{"compound": "Sc3Au2Rh", "space_group": "P4/mmm", "method": "DFT-PBEsol", "volume [Å³/atom]": 18.0}
{"compound": "Sr₂CuO₂I₂", "space_group": "I4/mmm", "method": "r2SCAN+U+rVV10", "electrons per atom (filled shells, Cu 3d)": 9.3, "band centre from the valence band top (filled shells, Cu 3d) [eV]": -3.67, "electrons per atom (filled shells, O 2p)": 5.3, "band centre from the valence band top (filled shells, O 2p) [eV]": -2.10, "electrons per atom (filled shells, I 5p)": 5.6, "band centre from the valence band top (filled shells, I 5p) [eV]": -1.25}
{"compound": "Be₈Se₇O", "space_group": "P3m1", "method": "DFT-HSE06", "hole mass (harmonic mean over directions) [m_e]": 0.452}
{"compound": "cubic disilver oxide", "method": "DFT-r2SCAN", "density [g/cm³]": 7.15, "energy above competing phases [meV/atom]": -10, "cohesive energy [eV/atom]": 3.01, "measured": "density 7.14 g/cm³ (298 K), cohesive energy 849.32 kJ/mol (enthalpy of atomisation at 298.15 K)"}
{"compound": "M-type lutetium orthotantalate", "method": "DFT-r2SCAN", "electrons per atom (filled shells, O 2p)": 4.9, "band centre from the valence band top (filled shells, O 2p) [eV]": -2.31}
{"compound": "YRu3AlBi", "space_group": "P-6m2", "method": "revTPSS", "density of states within about 0.2 eV of the Fermi level [states/eV per atom]": 0.937, "spin polarisation near the Fermi level [%]": -9.43, "largest spin moment on one atom [μB]": 0.262}
{"compound": "C₁₁H₉F₂NO₂", "space_group": "P1̄", "method": "r2SCAN+rVV10", "elastic constant (C24) [GPa]": -1.3, "elastic constant (C25) [GPa]": -3.0, "elastic constant (C26) [GPa]": 1.0, "elastic constant (C34) [GPa]": -10.1, "elastic constant (C35) [GPa]": 3.5, "elastic constant (C36) [GPa]": 0.1}
{"compound": "La₃Rh₂B₂N₃", "space_group": "I4/mmm", "method": "DFT-r2SCAN", "electrons per atom (filled shells, B 2p)": 2.0, "band centre from the Fermi level (filled shells, B 2p) [eV]": -4.57, "electrons per atom (filled shells, N 2p)": 4.0, "band centre from the Fermi level (filled shells, N 2p) [eV]": -3.28}
{"compound": "HoAgSn", "space_group": "P6₃mc", "system": "(101̄0) surface, terminated by AgSn over 2 Ho", "method": "DFT-r2SCAN", "work function [eV]": 4.57}
{"compound": "Ti₂CS MAX phase", "system": "hole-type charge carriers", "method": "r2SCAN+SOC", "remark": "The undoped crystal's own electrons and holes change the coefficient by 10 μV/K or more up to 10²¹ per cm³ at 300 K, up to 10²¹ at 600 K and up to 10²¹ at 900 K, and the second set's often at heavier doping and lower temperature too. Those values, of which some even have their sign reversed, hang on the overlap, and on giving electrons and holes the same relaxation time. r2SCAN can close a real gap", "Seebeck coefficient at 600 K (doping 1e+18 per cm³) [μV/K]": -29, "Seebeck coefficient at 600 K (doping 1e+19 per cm³) [μV/K]": -29, "Seebeck coefficient at 600 K (doping 1e+20 per cm³) [μV/K]": -27, "Seebeck coefficient at 600 K (doping 1e+21 per cm³) [μV/K]": -10}
{"compound": "Mg₂Pd₂Si", "space_group": "C2/c", "method": "DFT-r2SCAN", "density [g/cm³]": 5.74, "energy above competing phases [meV/atom]": 32, "cohesive energy [eV/atom]": 3.87, "states at Fermi level [per eV per atom]": 0.31}
{"compound": "K₃La₃CeSe₈", "space_group": "R3̄m", "method": "r2SCAN+rVV10", "energy above hull [meV/atom]": 47, "cohesive energy [eV/atom]": 4.78, "density [g/cm³]": 4.32}
{"compound": "InAsS₃Se", "space_group": "P1", "system": "with the lattice vectors of InPS₃Se", "method": "PET-OMat-S (machine-learned potential)", "bulk modulus [GPa]": 16}
{"compound": "CrCo₇", "space_group": "P6̄m2", "method": "DFT-r2SCAN", "bulk modulus [GPa]": 199}
{"compound": "InAl₃BP₅", "space_group": "R3m", "method": "GFN1-xTB (tight binding)", "volume [Å³/atom]": 20.5}
{"compound": "Pb₃Sn₃Se₂Te₄", "space_group": "C2/m", "system": "biaxial ε_∥ = -1.5%, (010) plane", "method": "SevenNet-0 (machine-learned potential)", "energy relative to the unstrained cell [meV/atom]": 3.186, "mean in-plane stress, positive in tension [GPa]": -1.077}
{"compound": "SrLaZnNbO₆", "space_group": "P2₁", "method": "a hybrid's calculation of manganese's light (HSE06 ΔSCF on r2SCAN+U's structure, scaled to measurement)", "energy of Mn²⁺'s emission [eV]": 1.42}
{"compound": "FrSrAs", "space_group": "P4/nmm", "method": "r2SCAN+rVV10", "mean electron effective mass [m_e]": 0.21}
{"compound": "DyMoB₄", "space_group": "Pbam", "method": "DFT-HSE06", "net magnetic moment [μB/atom]": 0.83}
{"compound": "B1 cadmium monosulfide", "system": "H interstitial (Hᵢ)", "method": "r2SCAN with HSE06 band edges", "transition level above valence band (+1/0) [eV]": 1.23, "transition level below conduction band (+1/0) [eV]": 0.00}
{"compound": "AcHg₂Al₂", "space_group": "P4/nmm", "method": "DFT-r2SCAN", "plasma frequency [eV]": 4.60, "rms Fermi velocity [×10⁵ m/s]": 8.05, "resistivity times mean free path [×10⁻¹⁶ Ω m²]": 19.6, "lowest plasma frequency [eV]": 3.71, "highest plasma frequency [eV]": 4.98, "resistivity times mean free path along best axis [×10⁻¹⁶ Ω m²]": 17.1}
{"compound": "ScSiS3", "space_group": "R-3", "method": "DFT-HSE06", "calculated least direct gap [eV]": 2.15}
{"compound": "ZnCrN2", "space_group": "Pna21", "method": "DFT-r2SCAN", "rms displacement along one axis at 0 K (Zn) [Å]": 0.042, "rms displacement along one axis at 0 K (Cr) [Å]": 0.038, "rms displacement along one axis at 0 K (N) [Å]": 0.053}
{"compound": "Z phase (TaCrN)", "system": "biaxial ε_∥ = +1.5%, (001) plane", "method": "optB88-vdW", "remark": "without LO-TO splitting", "highest zone-center phonon frequency [cm-1]": 575}